According to PBE, HfNb<sub>2</sub>N<sub>3</sub> (#139) has a mean density of states in a window of roughly ±0.2 eV centred on E<sub>F</sub> of 0.406 states/eV per atom.
At the PBE level, MgCu2-type LuAl<sub>2</sub> shows a mean density of states in a window of roughly ±0.2 eV centred on E<sub>F</sub> of 0.589 states/eV per atom.
According to r2SCAN, CsCl-type MgPd (Pm-3m) has a mean density of states in a window of roughly ±0.2 eV centred on E<sub>F</sub> of 0.427 states/eV per atom, an average Fermi velocity of 8.357 10⁵ m/s, an orientationally averaged unscreened plasma frequency of 7.771 eV and a direction-averaged ρλ of 8.155 10⁻¹⁶ Ω m².
According to PBE, RhPtCuAl<sub>3</sub> (#99) has a mean density of states in a window of roughly ±0.2 eV centred on E<sub>F</sub> of 0.368 states/eV per atom.
At the PBEsol level, hcp strontium (#194) shows a mean density of states in a window of roughly ±0.2 eV centred on E<sub>F</sub> of 1.371 states/eV per atom, an average Fermi velocity of 2.481 10⁵ m/s, an orientationally averaged unscreened plasma frequency of 2.179 eV, a ħω_p,ab of 2.010 eV, an intraband plasma frequency ω<sub>p</sub> (E ∥ c) of 2.482 eV and a direction-averaged ρλ of 29.61 10⁻¹⁶ Ω m².
According to RPBE, the MoFeCuMg (110) surface (#99) (film thickness 3.7 Å) has a mean density of states in a window of roughly ±0.2 eV centred on E<sub>F</sub> of 0.625 states/eV per atom, a spin polarization near the Fermi level of -23.84 % and a largest on-site spin moment of 2.582 μB.
At the optB88-vdW level, fcc calcium metal (#225) shows a mean density of states in a window of roughly ±0.2 eV centred on E<sub>F</sub> of 1.231 states/eV per atom, an average Fermi velocity of 3.334 10⁵ m/s, an orientationally averaged unscreened plasma frequency of 3.842 eV and a direction-averaged ρλ of 12.14 10⁻¹⁶ Ω m².
At the PBE level, dibarium nitride (Ba<sub>2</sub>N) (#166) shows a mean density of states in a window of roughly ±0.2 eV centred on E<sub>F</sub> of 0.614 states/eV per atom and an average Fermi velocity of 2.806 10⁵ m/s.
According to revPBE, TiNbCu<sub>2</sub> (#47) (at the lattice parameters of TiMoCu<sub>2</sub>) has a mean density of states in a window of roughly ±0.2 eV centred on E<sub>F</sub> of 0.905 states/eV per atom and an average Fermi velocity of 4.002 10⁵ m/s.
According to LDA, Sc<sub>2</sub>YN<sub>3</sub> (#164) has a mean density of states in a window of roughly ±0.2 eV centred on E<sub>F</sub> of 0.028 states/eV per atom.
At the revPBE+D3(BJ) level, Ga (Cmce) (+1% uniaxial strain along [100], other dimensions held) shows a mean density of states in a window of roughly ±0.2 eV centred on E<sub>F</sub> of 0.217 states/eV per atom, an average Fermi velocity of 7.912 10⁵ m/s and a uniaxial stress (+ tensile, − compressive) of 0.691 GPa.
At the r2SCAN level, the IrPtGe<sub>2</sub> (010) surface (#31) (film thickness 11.0 Å) shows a mean density of states in a window of roughly ±0.2 eV centred on E<sub>F</sub> of 0.461 states/eV per atom.
According to r2SCAN+SOC, TiTa2NbN4 (I-4m2) has a mean density of states in a window of roughly ±0.2 eV centred on E<sub>F</sub> of 0.447 states/eV per atom.
As measured, HfN (Fm-3m) has a plasma energy of 8.09 eV (film, 295 K, Drude-Lorentz fit to published optical spectra). According to LDA, rock-salt HfN (Fm-3m) (at 5 GPa) has a mean density of states in a window of roughly ±0.2 eV centred on E<sub>F</sub> of 0.286 states/eV per atom, an average Fermi velocity of 11.46 10⁵ m/s, an orientationally averaged unscreened plasma frequency of 9.617 eV and a direction-averaged ρλ of 6.325 10⁻¹⁶ Ω m².
At the LDA level, AlNbRu2 (P4/mmm) shows a mean density of states in a window of roughly ±0.2 eV centred on E<sub>F</sub> of 0.306 states/eV per atom and an average Fermi velocity of 4.569 10⁵ m/s.
According to PBE, YLi<sub>2</sub>B<sub>2</sub>C (#139) has a mean density of states in a window of roughly ±0.2 eV centred on E<sub>F</sub> of 0.314 states/eV per atom.
According to rSCAN, LaZn (Pm-3m) has a mean density of states in a window of roughly ±0.2 eV centred on E<sub>F</sub> of 1.006 states/eV per atom and an average Fermi velocity of 4.092 10⁵ m/s.
According to LDA, Cd3S2Te (I4/mmm) has a mean density of states in a window of roughly ±0.2 eV centred on E<sub>F</sub> of 0.155 states/eV per atom.
At the PBE level, rock salt scandium monoarsenide (#225) shows a mean density of states in a window of roughly ±0.2 eV centred on E<sub>F</sub> of 0.135 states/eV per atom, an orientationally averaged unscreened plasma frequency of 2.899 eV and a direction-averaged ρλ of 41.46 10⁻¹⁶ Ω m².
According to LDA, IrCuAl<sub>2</sub> (#123) has a mean density of states in a window of roughly ±0.2 eV centred on E<sub>F</sub> of 0.260 states/eV per atom, an average Fermi velocity of 7.341 10⁵ m/s, a G<sub>VRH</sub> of 85.16 GPa, a Young's modulus E in the Hill approximation of 222.6 GPa, a C11 of 280.5 GPa and a C12 of 143.0 GPa.
At the LDA level, NbIr (#51) shows a mean density of states in a window of roughly ±0.2 eV centred on E<sub>F</sub> of 0.946 states/eV per atom and an average Fermi velocity of 4.326 10⁵ m/s.
At the r2SCAN level, the (110) surface of rock-salt ScS (Fm-3m) (5.5 Å film) shows a mean density of states in a window of roughly ±0.2 eV centred on E<sub>F</sub> of 0.577 states/eV per atom.
At the PBEsol level, B2 BePd shows a mean density of states in a window of roughly ±0.2 eV centred on E<sub>F</sub> of 0.401 states/eV per atom, an average Fermi velocity of 6.019 10⁵ m/s, a G<sub>VRH</sub> of 71.92 GPa, a Young's modulus E in the Hill approximation of 191.9 GPa, a C11 of 262.3 GPa and a C12 of 157.6 GPa.
According to WC, IrRhPt<sub>2</sub> (#156) (at the lattice parameters of IrRhAl<sub>2</sub>) has a mean density of states in a window of roughly ±0.2 eV centred on E<sub>F</sub> of 1.436 states/eV per atom and an average Fermi velocity of 3.247 10⁵ m/s.
At the PBE level, B11 TiAg (P4/nmm) (remark: doubtful) shows a mean density of states in a window of roughly ±0.2 eV centred on E<sub>F</sub> of 0.508 states/eV per atom and an average Fermi velocity of 3.575 10⁵ m/s.
According to r2SCAN, Ag<sub>2</sub>BC<sub>2</sub> (#139) (at the lattice parameters of Sc<sub>2</sub>BC<sub>2</sub>) has a mean density of states in a window of roughly ±0.2 eV centred on E<sub>F</sub> of 0.582 states/eV per atom, an orientationally averaged unscreened plasma frequency of 5.251 eV, a ħω_p,ab of 5.850 eV, an intraband plasma frequency ω<sub>p</sub> (E ∥ c) of 3.778 eV, a direction-averaged ρλ of 8.756 10⁻¹⁶ Ω m² and a bulk resistivity × MFP, basal plane of 7.705 10⁻¹⁶ Ω m².
At the PBEsol level, Nb<sub>2</sub>CuAl (#47) (under biaxial strain of +1% in the (001) plane) shows a mean density of states in a window of roughly ±0.2 eV centred on E<sub>F</sub> of 0.690 states/eV per atom, an energy difference ΔE with respect to the unstrained lattice of 2.111 meV/atom and a mean in-plane stress σ<sub>∥</sub> (positive = tensile) of 2.284 GPa.
At the PW91 level, SrZn<sub>2</sub>Sb<sub>2</sub> (#164) (at the lattice parameters of CaZn<sub>2</sub>Sb<sub>2</sub>) (remark: doubtful) shows a mean density of states in a window of roughly ±0.2 eV centred on E<sub>F</sub> of 0.041 states/eV per atom.
According to AM05, BaCd<sub>2</sub>Sb<sub>2</sub> (#164) (remark: doubtful) has a mean density of states in a window of roughly ±0.2 eV centred on E<sub>F</sub> of 0.034 states/eV per atom.
At the AM05 level, scandium monoselenide (ScSe) (#225) (at the lattice parameters of ScS) shows a mean density of states in a window of roughly ±0.2 eV centred on E<sub>F</sub> of 0.470 states/eV per atom, an average Fermi velocity of 7.928 10⁵ m/s, a G<sub>VRH</sub> of 62.29 GPa, a Young's modulus E in the Hill approximation of 165.2 GPa, a C11 of 398.2 GPa and a C12 of 38.78 GPa.
According to r2SCAN, CaPd2Si2 (I4/mmm) has a mean density of states in a window of roughly ±0.2 eV centred on E<sub>F</sub> of 0.499 states/eV per atom.
According to r2SCAN, hcp cadmium metal (P = 2 GPa) has a mean density of states in a window of roughly ±0.2 eV centred on E<sub>F</sub> of 0.200 states/eV per atom and an average Fermi velocity of 15.14 10⁵ m/s.